Simulation summary

Cs4BaI6 in I4/mmm by r2SCAN+rVV10 → static dielectric constant 8.2
Tl(IO₃)₃ in R3̄, #148 by r2SCAN+rVV10 → static dielectric constant 14.8
matlockite-type BaFI, +1.6% axial strain along [100] at fixed cross-section by GGA-PBEsol → static dielectric constant 10.3 [measured: unstrained BaFI (P4/nmm): static permittivity = 8.8]
LiBr₃·H₂O in Cm, #8 by r2SCAN+rVV10 → static dielectric constant 6.4
matlockite-type CaClF by r2SCAN meta-GGA → static dielectric constant 9.8
ordered Hf₀.₅Zr₀.₅O₂ in P2₁/c, #14 by r2SCAN meta-GGA → static dielectric constant 22.5 [measured: Hf0.5Zr0.5O2 (alloy, mixed orthorhombic/tetragonal): static permittivity = 36 (298 K, 10 nm ALD film, oxygen-rich (10 s ozone dose), 1 kHz, zero bias, small-signal capacitance)]
Na2Ba2UO2S4 in P-1 by r2SCAN meta-GGA → static dielectric constant 12.8
Li₃Sb in Fm3̄m, #225 by r2SCAN meta-GGA → static dielectric constant 21.8
Mg₂Si in Fm3̄m, #225 by HSE06 hybrid DFT → static dielectric constant 20.4 [measured: static permittivity = 18.8]
La₂Si₆O₁₅ in P6₃/m, #176 by r2SCAN meta-GGA → static dielectric constant 7.8
ordered Mg₀.₅Zn₀.₅O in P6̄m2, #187, -1% equibiaxial strain in (101̄0) by GGA-PBEsol → static dielectric constant 10.3
Zn4Te3S in P-43m, -0.8% biaxial strain in the (001) plane by GGA-PBEsol (remark: doubtful) → static dielectric constant 11.4
CaNbVO6 in P1 by GGA-PBEsol → static dielectric constant 19.8
Ca₂TiSiO₆ in P2₁/c, #14 by r2SCAN meta-GGA → static dielectric constant 31.8
ZrCl₄ in Fdd2, #43 by r2SCAN+D4 → static dielectric constant 9.6
La₃InO₆ in Cmc2₁, #36 by r2SCAN meta-GGA → static dielectric constant 17.7